First-principles data

| Crystal | Space group | System | experimental value | Theory | Remark | Result |
|---|---|---|---|---|---|---|
| K3RbCu2Sb2 | Pm | - | - | r2SCAN | - | hole effective mass (harmonic mean over directions) 1.717 m₀; arithmetic mean of the Voigt and Reuss shear moduli 8.01 GPa; E_VRH 21.06 GPa; Hill-averaged Poisson ratio 0.314; aggregate compressional wave velocity VP 2.879 km/s |
| KLi2PS4 | No. 121 | - | - | r2SCAN | - | hole effective mass (harmonic mean over directions) 1.221 m₀ |
| CaSrP2Te3Se3 | No. 1 | - | - | r²SCAN+D3(BJ) | - | hole effective mass (harmonic mean over directions) 0.983 m₀ |
| Cd2As3I | No. 15 | (010) biaxial strain, ε = +2% | - | PBEsol | - | hole effective mass (harmonic mean over directions) 0.519 m₀; energy difference ΔE with respect to the unstrained lattice 3.729 meV atom⁻¹; direction-averaged in-plane stress σip (positive for tension) 1.222 GPa |
| Si3CSe8 | No. 5 | - | - | WC | - | hole effective mass (harmonic mean over directions) 1.105 m₀ |
| Ga4Al2As3P3 | No. 156 | - | - | PBEsol | - | hole effective mass (harmonic mean over directions) 0.226 m₀; arithmetic mean of the Voigt and Reuss shear moduli 45.00 GPa; E_VRH 113.0 GPa; elastic tensor component C11 142.8 GPa; elastic tensor component C12 50.22 GPa |
| CuAgSi2N2O2 | No. 6 | - | - | PBEsol+D3 | - | hole effective mass (harmonic mean over directions) 0.658 m₀ |
| Cd2Zn4S2TeSe3 | No. 8 | [001] axis strained uniaxially by -2% | - | PBEsol | - | hole effective mass (harmonic mean over directions) 0.227 m₀; energy difference ΔE with respect to the unstrained lattice 2.069 meV atom⁻¹; stress along the uniaxial loading direction (positive for tension) -1.289 GPa |
| TlNaBi2Ti4O12 | No. 38 | - | - | r2SCAN | doubtful | hole effective mass (harmonic mean over directions) 1.247 m₀ |
| Cs2PbSe2O8 | R-3m | - | - | EV93 | - | hole effective mass (harmonic mean over directions) 2.918 m₀ |
| B3N2P | No. 119 | - | - | GAM | doubtful | hole effective mass (harmonic mean over directions) 0.278 m₀ |
| NaAgCdGeSe4 | No. 82 | - | - | WC | doubtful | hole effective mass (harmonic mean over directions) 0.264 m₀ |
| RbK2Cu3P2 | No. 166 | [11-20] axis strained uniaxially by +2.25% | - | r²SCAN+rVV10 | - | hole effective mass (harmonic mean over directions) 0.741 m₀; energy difference ΔE with respect to the unstrained lattice 1.191 meV atom⁻¹; stress along the uniaxial loading direction (positive for tension) 0.726 GPa |
| AlGaS2Te | No. 25 | +4.5% shear, axes [100] and [001] | - | PBEsol | doubtful | hole effective mass (harmonic mean over directions) 1.761 m₀ |
| hexagonal diamond Si | No. 194 | - | Si (Fd-3m): hole mass = 0.49 m_e (300 K) | mBJ | - | hole effective mass (harmonic mean over directions) 0.307 m₀ |
| C6H9GaF3NO | No. 14 | - | - | vdW-DF-C09 | - | hole effective mass (harmonic mean over directions) 2.822 m₀ |
| RbAlO2 | No. 122 | - | - | r²SCAN+D3(BJ)-ATM | - | hole effective mass (harmonic mean over directions) 1.822 m₀ |
| GaBNP | No. 156 | (0001) biaxial strain, ε = -1.2% | - | PBEsol | - | hole effective mass (harmonic mean over directions) 0.393 m₀; energy difference ΔE with respect to the unstrained lattice 4.689 meV atom⁻¹; direction-averaged in-plane stress σip (positive for tension) -5.325 GPa |
| C4H4FN3O | No. 14 | at a pressure of 6 GPa | - | rVV10 | doubtful: the cell isn't fully relaxed | hole effective mass (harmonic mean over directions) 3.975 m₀ |
| In2CN2O2 | No. 164 | - | - | PBEsol+SOC | doubtful | hole effective mass (harmonic mean over directions) 1.324 m₀ |
| Ca3SrNb2O9 | No. 164 | - | - | EV93 | doubtful | hole effective mass (harmonic mean over directions) 2.015 m₀ |
| Mn2V2O7 | No. 15 | - | Mn2V2O7 (alpha, triclinic, P-1): ordered moment = 5.19 μB (single crystal, for Mn, 4 K, single-crystal neutron diffraction refinement) | HSE12s | - | hole effective mass (harmonic mean over directions) 1.753 m₀; largest local spin magnetic moment μ_spin 4.279 μB |
| SnS | - | two-dimensional (2D) nanosheet, at the lattice parameters of SnSe | - | PBEsol | doubtful | hole effective mass (harmonic mean over directions) 0.262 m₀ |
| SnSi2O6 | No. 21 | (001) biaxial strain, ε = -1.2% | - | rev-vdW-DF2 | - | hole effective mass (harmonic mean over directions) 1.867 m₀ |